Computed values

According to GGA-PBE, tetragonal AlBN2 (#115) has a volume of 8 Å³/atom.

According to r²SCAN, tetragonal GaAlN2 (#123) (ε_[001] = -3%, uniaxial) has a lowest optical phonon at the zone centre (negative if imaginary) of 218.6 cm⁻¹.

According to r²SCAN+rVV10, tetragonal Cs2Rb2OBr2 (#139) has a net magnetic moment of 0.0 μB/atom.

According to GGA-PBE, cubic aluminum antimonide (remark: doubtful) has a mean electron effective mass of 0.08 m_e. Measurements on it find an electron mass of 0.39 m_e (zincblende).

At the PBEsol on HSE06 bands + SOC level, antifluorite beryllium carbide shows an electron mobility at 300 K (mean over directions) of 2236 cm²/(V s), an electron mobility at 300 K (in the strained plane, on average) of 2236 cm²/(V s), an electron mobility at 300 K (normal to the strained plane) of 2236 cm²/(V s), a hole mobility at 300 K (mean over directions) of 882.0 cm²/(V s), a hole mobility at 300 K (in the strained plane, on average) of 882.0 cm²/(V s) and a hole mobility at 300 K (normal to the strained plane) of 882.0 cm²/(V s).

At the r²SCAN+rVV10 level, triclinic mercury(II) orthoborate (Hg3(BO3)2) (#2) shows a density of 7.44 g/cm³, an energy above competing phases of 85 meV/atom and a cohesive energy of 4.27 eV/atom.

According to HSE, trigonal MgBe3Ge2O8 (#143) has a computed least direct gap of 4.90 eV.

At the GGA-PBE level, AgLuS2 (R-3m) shows a density of 5.57 g/cm³ and a cohesive energy of 4.50 eV/atom.

According to PET-OMAD-S (machine-learned potential), RhGa3 (Pm-3m) has a formation energy of -0.2 eV/atom. In experiments on RhGa3 (P42/mnm), the formation enthalpy is -179 kJ/mol (by direct synthesis calorimetry).

According to r²SCAN, hexagonal Hf3HgB4 (#187) has a phonon-limited resistivity at 300 K along the best direction of 7.22 μΩ cm, a ratio of the highest to the lowest resistivity by direction of 8.73, a phonon-limited resistivity at 77 K by Ziman's formula in r2SCAN of 1.58 μΩ cm, a rise of the phonon-limited resistivity with temperature at 300 K in r2SCAN of 0.397 % per K, a Drude lifetime of the electrons at 300 K in r2SCAN of 24.8 fs and a plasma energy in r2SCAN of 4.39 eV.

According to r²SCAN, tetragonal RuZr3N4 (#139) has a lowest optical phonon at the zone centre (negative if imaginary) of -99.14 cm⁻¹.

According to GGA-PBEsol, a nanosheet of rhombohedral BiSbSe2Te (#160) (1-layer) has a computed band gap of 0.8 eV. Measurements on bulk BiSbSe2Te (alloy, R-3m) find a band gap of 0.16 eV (300 K, onset of infrared transmittance).

According to GGA-PBE, rhombohedral aluminum hydride (AlH3) (#167) ((0001) biaxial strain, ε_∥ = -2.4%, ε_⊥ = 0) has a lowest optical phonon at the zone centre (negative if imaginary) of 303.1 cm⁻¹.

According to PET-OMAD-S (machine-learned potential), rhombohedral CdSnF6 (#148) has a shear modulus (Hill average) of 14.71 GPa, a Young's modulus (Hill average) of 33.11 GPa, an elastic constant C11 of 30.47 GPa, an elastic constant C12 of -5.63 GPa, an elastic constant C13 of 15.52 GPa and an elastic constant C33 of 45.29 GPa.

At the r²SCAN+rVV10 level, NaLi2AlF6 (R-3) (remark: without LO-TO splitting) shows a highest zone-center phonon frequency of 611 cm-1.

At the PET-MAD-S 1.6 (machine-learned potential) level, rhombohedral Cd5S2SeTe2 (#160) (ε_[0001] = -1.5%, uniaxial) shows a lowest optical phonon at the zone centre (negative if imaginary) of 18.76 cm⁻¹.

At the r²SCAN level, cubic Ac3Ni3Bi4 (#220) shows a volume of 27 Å³/atom.

According to optB88-vdW, a (001)-oriented orthorhombic Ta2NbGe6 surface (#21) (20.3 Å thin film) has a computed band gap of 0.0 eV.

At the r²SCAN level, orthorhombic barium hexafluorozirconate (BaZrF6) (#67) shows a net magnetic moment of 0.0 μB/atom.

At the PET-OMAD-S (machine-learned potential) level, cubic Sn7Ge (#215) shows a bulk modulus of 40 GPa.

At the GGA-PBEsol level, Li3Au (Fm-3m) (+3% uniaxial strain along [001], other dimensions held) shows a density of states within about 0.2 eV of the Fermi level of 0.330 states/eV per atom, a mean Fermi velocity of 7.282 10⁵ m/s, a Drude plasma energy (mean over directions) of 5.866 eV, a Drude plasma energy (in the basal plane) of 5.851 eV, a Drude plasma energy (along c) of 5.894 eV and an energy relative to the unstrained cell of 1.615 meV/atom.

At the GGA-PBEsol level, trigonal MgZnSe2 (#156) shows an elastic constant C13 of 37.25 GPa, an elastic constant C33 of 96.54 GPa, an elastic constant C44 of 15.25 GPa, a Poisson's ratio (Hill average) of 0.346, a longitudinal speed of sound in a polycrystal of 4.355 km/s and a transverse speed of sound in a polycrystal of 2.114 km/s.

According to DFT-LDA, L12 Pd3Sn (lattice fixed to that of Pd3Pb) has a shear modulus (Hill average) of 57.46 GPa, a Young's modulus (Hill average) of 153.1 GPa, an elastic constant C11 of 212.1 GPa, an elastic constant C12 of 121.6 GPa, an elastic constant C44 of 67.45 GPa and a Poisson's ratio (Hill average) of 0.332.

According to PBEsol+D3(BJ)+SOC, a nanosheet of zinc iodide (ZnI2) has a lowest optical phonon at the zone centre (negative if imaginary) of 43.25 cm⁻¹.